Computed values

Crystal & Symmetry & System & Functional & Remark & Result & expt. \\
\hline
skutterudite IrAs$_3$(100) covered by C49 ZrSi$_2$(010) & - & - & r2SCAN+rVV10 & this method failed a lab check: work of separation & ideal work of separation (W$_{sep}$) 2.41 J/m2 & - \\
non-crystalline TaAlO$_x$ (Ta:Al = 68:32) & - & - & r2SCAN+rVV10 & a learned potential made the glass & high-frequency relative permittivity (ε$_∞$) 3.85; static dielectric constant ε$_0$ 15.9 & - \\
MgZrZn$_{10}$ & Pmmm, orthorhombic & - & DFT-r2SCAN & - & electron occupation of the 4d subshell per zirconium atom 3.8; mean energy of the filled zirconium 4d states measured from the Fermi level -1.82 eV; electron occupation of the 3d subshell per zinc atom 10; mean energy of the filled zinc 3d states measured from the Fermi level -7.99 eV & - \\
α-SrAl$_2$O$_4$ & - & Mg-for-Al substitution, Wyck. 2a, frac. coords. 0.29 0.66 0.81 & r2SCAN with HSE06 band edges & - & PL band width W(300 K) for electron capture by the 0 state 0.67 eV & - \\
Pt$_2$Se$_3$ & R$\bar{3}$m, rhombohedral & - & the Boltzmann equation for a metal (r2SCAN, scaled by Ziman's formula, with PBEsol's spin-orbit correction) & - & ρ$_{ph}$(77 K) from Ziman's formula (r2SCAN, with any SOC correction) 11.14 μΩ cm & - \\
CaRuGa & P4/nmm, tetragonal & - & DFT-r2SCAN & - & reflectivity (450 nm) 41 %; reflectivity (550 nm) 44 %; reflectivity (633 nm) 42 %; reflectivity (650 nm) 42 % & - \\
diamond-cubic Ge & Fd-3m & Si on Ge's site next to interstitial F & DFT-HSE06 & shallow levels aren't counted & q$_{max}$ (most positive stable charge) 1 e; lowest stable q -1 e & - \\
DyCoGa5 & P4/mmm & - & DFT-r2SCAN & - & modulus of elasticity in shear 62.6 GPa; modulus of elasticity in tension 155 GPa; Poisson's ratio σ 0.24; density ρ 8.04 g/cc; bulk modulus 98.5 GPa; universal anisotropy index A^U 0.08 & - \\
KRaSiO$_3$(OH) & P2$_1$, monoclinic & - & r2SCAN+SOC & - & r2SCAN+SOC band gap 4.34 eV & - \\
Pd$_3$P$_2$S$_8$ & P$\bar{3}$m1, trigonal & Pd vacancy defect, defect formation energy minimized over growth conditions & r2SCAN+rVV10 with HSE06 band edges & - & ΔE$_f$(q = -1) with the Fermi energy at the VBM 2.58 eV; ΔE$_f$(q = -2) with the Fermi energy at the VBM 4.39 eV & - \\
orthorhombic BaSi$_2$O$_5$ & - & Si 2p core-level photoemission, reference: silicon, in space group 227 & DFT-r2SCAN & - & E$_B$ measured from E$_{VBM}$ 99.77 eV; core-level ΔE$_b$ 0.98 eV; core-level binding energy shift due to initial-state effects -1.50 eV; screening contribution to the core-level shift 2.48 eV & - \\
NiGe(210)–Hf(0001) interface & - & - & r2SCAN+rVV10 & - & metal–substrate distance 1.82 Å & - \\
Pd$_3$Ge & Pm$\bar{3}$m, cubic & - & DFT-r2SCAN & - & reflectivity (450 nm) 65 %; reflectivity (550 nm) 68 %; reflectivity (633 nm) 68 %; reflectivity (650 nm) 67 % & - \\
Ti$_2$AlC MAX phase & P6$_3$/mmc, hexagonal & - & DFT-r2SCAN & - & elongation ratio of the Wulff shape 1.09; flatness of the crystal's equilibrium form 1; relative area of the most exposed facet family in the Wulff construction 40 %; weighted surface energy γ̄ (Wulff shape) 2.20 J/m2; formation energy E$_f$ of 5 nm NPs -0.546 eV per atom; equilibrium morphology sphericity 0.93 & - \\
Ca$_2$TeF$_2$ & I4/mmm, tetragonal & - & DFT-HSE06 & - & ε$_∞$ 4.45; n 2.11; birefringence Δn 0.339; electronic zero-frequency reflectivity R(0) 0.127; α$_{el}$ 12.5 Å³ per formula unit & - \\
Y$_2$Rh$_5$Zn$_2$In & P4/mbm, tetragonal & - & DFT-r2SCAN & - & DOS at E$_F$ 0.56 per eV per atom & - \\
BaPoO3 & P21/m & - & DFT-r2SCAN & - & a-axis hole mass m$_h$,a 0.14 m_0; hole mass along the b-axis 5.5 m_0; effective mass of holes along c* 24 m_0 & - \\
Cd$_7$MgSeTe$_7$ & R3m, rhombohedral & - & DFT-PBEsol & - & mean atomic volume 33.3 Å³ per atom & - \\
ZnBaTe₂O₇ & Ama2, orthorhombic & - & DFT-r2SCAN & - & ratio of bulk modulus to shear modulus 2.03; compressional wave velocity 4.92 km s⁻¹; transverse sound velocity 2.68 km s⁻¹; v$_m$ 2.99 km s⁻¹; Debye temp. 368 K; lower limit of lattice thermal conductivity 0.97 W/(m·K) & - \\
W$_2$CoNi$_2$Si$_4$ & P3m1, trigonal & - & PET-OMat-S (machine-learned potential) & - & incompressibility 176 GPa & - \\
Sc2InS & R-3m & - & DFT-HSE06 & - & calculated bandgap 0.00 eV & - \\
NaCrGeSe$_3$ & P2$_1$/m, monoclinic & - & r2SCAN+rVV10 & - & mean atomic volume 22.6 Å³ per atom & - \\
Ag$_2$GeS$_3$ & Cc, monoclinic & - & DFT-PBEsol & - & mean atomic volume 21.6 Å³ per atom & Ag2GeS3 (Cmc21): volume 22.06 Å³/atom (diffraction) \\
GdCoIn$_5$ & P4/mmm, tetragonal & - & DFT-r2SCAN & - & incompressibility 72 GPa & - \\
CoGaAl & Pmmm & - & DFT-r2SCAN & - & incompressibility 135 GPa & - \\
Ba$_4$Mn$_3$ZrO$_{12}$ & R$\bar{3}$m, rhombohedral & temp. 300 K & r2SCAN+U & - & a-axis lattice thermal conductivity 5.3 W/(m·K); lattice thermal conductivity along the b axis 5.3 W/(m·K); c-axis lattice thermal conductivity 5.7 W/(m·K) & - \\
Fe₂DySi₂ & I4/mmm, tetragonal & - & DFT-r2SCAN & - & DOS at E$_F$ 0.27 per eV per atom & - \\
Ba$_2$PtSi & P2$_1$/m, monoclinic & - & DFT-r2SCAN & - & perceptual lightness L* 69; a* value 1; color parameter b* 1; CIELAB chroma C* 1 & - \\
TaCoSr₂O₆ & Fm3̄m, cubic & Ti-on-Ta substitution & r2SCAN with HSE06 band edges & further charges may be stable & PL band width W(300 K) for electron capture by the 0 state 0.48 eV & - \\
C$_{15}$H$_9$NO$_4$ & P$\bar{1}$, triclinic & - & r2SCAN+rVV10 & - & effective hole mass along a direction 9 degrees from the crystallographic b axis 4.5 m_0; hole effective mass along a direction 6° from [111] 5.9 m_0 & - \\
Y$_2$Ta$_2$C$_3$ & C2/m, monoclinic & - & DFT-r2SCAN & - & mean Bader charge on yttrium atoms 1.73 e; mean Bader charge on tantalum atoms 1.31 e; mean Bader charge on carbon atoms -2.03 e & - \\
Sc$_2$NiAu$_3$ & P4mm, tetragonal & - & DFT-r2SCAN & - & calculated bandgap 0.00 eV & - \\